C₂₂H₂₀CuN₄O₆(001) surface (space group P-1), terminated by H (out of CH), with O, H, CN (out of C₂N), C, H, C, C (out of C₂N), H, C (out of CH) and H beneath, from the bulk band edges
functional: r2SCAN+rVV10
surface electron affinity: 4.6 eV

strontium manganese oxide Sr₃Mn₂O₇ (space group I4/mmm)
functional: r2SCAN meta-GGA
max. atomic spin moment ms: 2.760 μB

Cu-Au-In compound CuAu₆In (space group Amm2)
functional: r2SCAN meta-GGA
Fermi-level density of states: 0.29 per eV per atom

gray arsenic, -2% strain applied along the [11-20] axis
functional: r2SCAN+D3(BJ)
cell length a: 3.755 Å
mass density: 5.743 g cm⁻³
mean distance to the closest neighbouring atom: 2.495 Å
minimum first-shell distance around As: 2.495 Å
longest As bond length in the first coordination shell: 2.524 Å
mean ε_trans: 1.140 %
observed: unstrained As (R-3m): a = 3.76, c = 10.555 Å (powder, 298 K), density 5.75 g/cm³ (printed as specific gravity)

indium tungsten oxide In₂WO₆ (space group P4₂/mnm)
functional: r2SCAN meta-GGA
F_vib(50 K): 65 meV/atom
F_vib(100 K): 64 meV/atom
F_vib(200 K): 54 meV/atom
F_vib(298 K): 37 meV/atom
F_vib(600 K): -51 meV/atom
F_vib(1000 K): -224 meV/atom

BaSr₂ZnSi₂O₈ (space group P-3m1), (11-20)-plane biaxial strain: -2.25%, cell clamped out of plane
functional: r2SCAN meta-GGA
ε(0): 16

monoclinic zirconia (space group P2₁/c), Fe interstitial defect (Feᵢ), under the most favorable growth conditions for the defect
functional: r2SCAN with HSE06 band edges
remark: further charges may be stable
E_f(q = -2, EF = E_VBM): 13.39 eV

Fe-Pt-Zn compound Fe₂Pt₉Zn (space group P4/mmm)
functional: r2SCAN meta-GGA
theoretical bandgap energy: 0.0 eV

C₉H₁₀Br₃NO (space group P-1)
functional: r2SCAN+rVV10
shear elastic modulus: 8.5 GPa
elastic modulus (E): 21.1 GPa
Poisson's ratio ν: 0.24
mass density: 2.48 g cm⁻³
bulk modulus B: 13.5 GPa
universal anisotropy index A^U: 0.70

arsenic pentasulfide (As₂S₅) (space group C2/c), holes in the valence band
functional: r2SCAN with spin–orbit coupling
S at carrier concentration 1e+18 cm⁻³ and T = 600 K: 702 uV/K
S at carrier concentration 1e+19 cm⁻³ and T = 600 K: 503 uV/K
S at carrier concentration 1e+20 cm⁻³ and T = 600 K: 307 uV/K
S at carrier concentration 1e+21 cm⁻³ and T = 600 K: 128 uV/K

Sc-Hf-Co compound Sc₂HfCo (space group Cmcm)
functional: r2SCAN meta-GGA
Fermi-level density of states: 0.67 per eV per atom

chalcopyrite BeSiAs2 (space group I-42d), neutral Be vacancy, Be-rich
functional: r2SCAN meta-GGA
unrelaxed formation energy E_f: 2.98 eV
variation of the total magnetic moment: 0.0 μB